DFT results

With r2SCAN, we obtain for NbRh [No. 221] a density of 10.14 g/cm³, a mean distance to the nearest neighbour of 2.751 Å, a lattice constant a of 3.177 Å and a mean distance from the Nb site to its 8 nearest neighbours of 2.751 Å. Calculations on SrAg2Si2 [No. 139] with r2SCAN yield a density of 5.913 g/cm³, a mean distance to the nearest neighbour of 2.646 Å, a lattice constant a of 4.389 Å, a lattice constant c of 10.48 Å and a mean distance from the Si site to its 5 nearest neighbours of 2.573 Å. When SrAg2Si2 (I4/mmm) is measured, the density is 5.94 g/cm³ (ThCr2Si2 type, X-ray density, X-ray diffraction) and a = 4.383, c = 10.464 Å (X-ray powder diffraction).